Experiment gives Er1 K1 O2 (R-3m) a density of 6.25 g/cm³ (α-NaFeO2 type, X-ray density). According to HSE06, Er1 K1 O2 (space group R-3m) has a density of 6.33 g/cm³ and an energy above competing phases of -137 meV/atom. Experiment gives Hf (P63/mmc) a volume of 22.38 Å³/atom (diffraction). According to PBEsol, bcc hafnium metal has a volume of 21.2 Å³ per atom. According to PBEsol, C3 Hf1 Zr2 (space group P-3m1) has a volume of 12.6 Å³ per atom. As measured, BaSi2 (Pnma) has a smallest direct gap of 1.39 eV (film, 500 nm, 295 K, direct absorption edge from photocurrent spectrum). According to r²SCAN, orthorhombic barium silicide has a theoretical least direct gap of 1.14 eV. At the r²SCAN level, Ge1 Li1 Mn1 (space group P6_3/mmc) shows a volume of 15.4 Å³ per atom. According to r²SCAN, NaGdAg6O8 (space group Pm-3) has a volume of 13.5 Å³ per atom. According to VASP (PBEsol with hybrid band edges), SnS, doped with 10^19.43 cm⁻³ Na and 10^19.4 cm⁻³ Pb, grown at 200 °C with anion share 1 (remark: in holes, at the solubility limit) has a log10 of the doping limit per cm³ of 19.28. In experiments on unstrained TiO2 (anatase, I41/amd), the electron mass is 1 m_e (single crystal). According to r²SCAN, anatase TiO2 (space group I41/amd) (+2% biaxial strain in the (001) plane) has an electron effective mass of 0.62 electron masses. According to r2SCAN+rVV10, Cd1 Cs1 La1 Te3 (space group Cmcm) has a static dielectric constant of 10.8. As measured, MnPSe3 (R-3) has a band gap of 2.29 eV (295 K, optical transmission). At the HSE06 level, MnPSe3 (space group R-3) shows a theoretical band gap of 2.42 eV. Measurements on ZrNI (Pmmn) find a density of 5.31 g/cm³ (FeOCl type, X-ray density, X-ray powder diffraction). According to r2SCAN+D4, alpha-ZrNI (space group Pmmn) has a density of 5.22 g/cm³ and an energy above competing phases of -131 meV/atom. According to PBE, Ge1 Se4 Sn1 (space group I-4) (ε_biax = +1.5% in the (001) plane, all other strains zero) has a static dielectric constant of 10.3. At the PET-OMAD-S (machine-learned potential) level, Hf1 N1 Ta1 (space group P4/nmm) shows a lowest optical phonon at the zone centre (negative if imaginary) of 65.82 cm⁻¹. At the PBE level, Ta3Ni (space group Pm-3m) (on the lattice of Mo3Ni) shows a density of states within about 0.2 eV of the Fermi level of 1.088 states/eV per atom, a mean Fermi velocity of 3.953 10⁵ m/s and a largest spin moment on one atom of 0.000 μB. In experiments on Fe2O(PO4) (Pnma), the ordered moment is 4.22 μB (for Fe, the larger of two iron sites, at 12.1 K). At the HSE06 level, beta-Fe2O(PO4) shows a largest atomic moment of 3.84 μB, a magnetisation of 0.00 T and a lead of parallel spins over the best other order of -40 meV per magnetic atom. According to r²SCAN, Mo1 Ni1 P8 (space group P-31c) has a magnetic moment of 0.00 μB per atom. At the PBEsol level, GaAlP2 (space group P3m1) (at 2 GPa) shows a lowest optical phonon at the zone centre (negative if imaginary) of 82.70 cm⁻¹, a mean lattice thermal conductivity at 300 K of 51.68 W/(m K), a lattice thermal conductivity across the c axis at 300 K of 55.85 W/(m K), a lattice thermal conductivity along the c axis at 300 K of 43.34 W/(m K) and a mean lattice thermal conductivity at 300 K with a single isotope of each element of 52.99 W/(m K). According to r2SCAN+rVV10 with independent particles and HSE06's gap, where absorption reaches 1 per μm, AcAlF6 (space group R-3m) (gap: HSE06, wavelength: 150, thickness: 500) has a photon energy at which absorption reaches 1 per μm of 10.53 eV. According to PET-MAD, anharmonic (SCPH), at 300 K, on a structure that the potential relaxed and DFT didn't, Ag2 Na4 Se3 (space group Imm2) (temperature: 300) has a volume at 300 K by SCPH in a learned potential of 26.81 Å³ per atom. According to PBEsol+DMFT at 600 K with J = 0.5 eV, bilayer nickelate La-326 (j: 0.5, double counting: following, kelvin: 600) has a magnetic ions' share of the states at the poorer edge of the gap by DMFT, taken as 0 if there is no gap or a wide band sets it of 0.0 %. In experiments on RbBr3 (Pnma), the formation enthalpy is -100 kcal/mol (298 K). According to r²SCAN, rubidium tribromide (RbBr3) (space group I4/mcm) has a formation energy of -1.03 eV per atom. At the r²SCAN level, Cu3Au-type PtCu3 (ε_biax = +1.5% in the (111) plane, all other strains zero) shows a density of states within about 0.2 eV of the Fermi level of 0.414 states/eV per atom, a mean Fermi velocity of 5.719 10⁵ m/s, a Drude plasma energy (mean over directions) of 6.748 eV, a Drude plasma energy (in the basal plane) of 6.631 eV, a Drude plasma energy (along c) of 6.978 eV and a resistivity times mean free path, ρλ (mean over directions) of 8.966 10⁻¹⁶ Ω m². At the PBE level, K4Cl3F (space group Pm-3m) shows a volume of 30.1 Å³ per atom. At the PBE level, an In5 Sr1 Y4(001) slab (space group P4/mmm) (differently terminated) shows a surface energy of 0.76 J/m².